Simulation summary

Formula  Symmetry  Case  Method  Remark  Result  experimental value
niobium-doped MoSe2 with a dopant concentration of 10^20.7 cm⁻³, grown at 1100 °C and anion share 0.7  -  -  VASP (PBEsol with hybrid band edges)  in holes, at the solubility limit  log10 of the doping limit per cm³ 20.77  -
SnGeSi4N8  Pm  +1.5% biaxial strain in the (001) plane  HSE06@PBE  -  computed smallest direct gap 4.122 eV  -
Br1 F2 Y1  R-3m  -  r2SCAN+rVV10  -  density 4.93 g/cm³; energy above competing phases -4 meV/atom; cohesive energy 5.64 eV/atom  -
ZrBeB  P63/mmc  -  r2SCAN+rVV10  -  computed band gap 0.00 eV  -
Ge1 In1 Te3  R-3  -  r2SCAN+rVV10  -  density 5.95 g/cm³; energy above competing phases -39 meV/atom; cohesive energy 3.11 eV/atom  -
9R Li  R-3m  -  PET-OMAD-S (machine-learned potential)  -  volume 20.3 Å³ per atom  volume = 21.06 Å³/atom (20 K, diffraction)
Ba2 O6 Pu1 Sr1  P21/c  -  DFT (r2SCAN)  the magnetic order is undecided  magnetic moment 0.00 μB per atom  -
Mg3CdO4  Pm-3m  -  DFT (PBEsol)  -  lattice constant a 4.395 Å  -
rock-salt NbC  Fm-3m  -0.8% biaxial strain in the (111) plane  AM05  -  resistivity times mean free path, ρλ (in the basal plane) 7.059 10⁻¹⁶ Ω m²; resistivity times mean free path, ρλ (along c) 7.231 10⁻¹⁶ Ω m²; energy relative to the unstrained cell 2.725 meV/atom; mean in-plane stress, positive in tension -4.871 GPa  -
Cu1 Pb1 Y1  P63mc  -  DFT (PBEsol)  -  density 9.17 g/cm³; states at Fermi level 0.15 per eV per atom  -
CsCuCdTe2  I-4m2  -  r2SCAN+rVV10  -  formation energy -0.65 eV per atom  -
Bi1 Sb1 Se3  Pmn21  -  r2SCAN+D4  -  magnetic moment 0.00 μB per atom  -
Bi1 I5 La2  C2/m  -  hybrid DFT (HSE06)  -  computed band gap 1.20 eV  -
gamma-InSe  -  substitutional As impurity at the Se site (As_{Se}) (site 1 of 2), substituted fraction x = 1/14  PBE+D3(BJ)  -  substitution energy 1.49 eV  -
ErCu2P2  P-3m1  -  DFT (r2SCAN)  4f levels left out  computed band gap 0.00 eV  -
Ga12P10Se2S  P21  -  DFT (r2SCAN)  -  magnetic moment 0.00 μB per atom  -
Ca4P2O  I4/mmm  -  DFT (r2SCAN)  -  density 2.61 g/cm³; energy above competing phases -34 meV/atom; cohesive energy 4.47 eV/atom  -
In1 O7 Sc1 Si2  C2  external pressure of 3 GPa  hybrid DFT (HSE06)  -  computed band gap 5.59 eV  -
As2 Pd2 Sr1  I4/mmm  -  r2SCAN+rVV10  -  volume 19.6 Å³ per atom  -
Rb2 Sn1 Te5  I4/mcm  -  r2SCAN+rVV10  -  computed band gap 0.81 eV  -
Ac1 Te1  Fm-3m  -  DFT (r2SCAN)  -  phonon-limited resistivity at 300 K 31.1 μΩ cm  -
F5 K1 O1 V2  Imma  -  r2SCAN+rVV10  -  magnetic moment 0.44 μB per atom  -
Sr2CaICl5  Pca21  -  r2SCAN, of the electrons alone, at long wavelengths  -  birefringence 0.019; refractive index 1.750  -
Al4 Ba1 S7  Cmm2  -  DFT (r2SCAN)  -  electronic permittivity by r2SCAN 4.66  -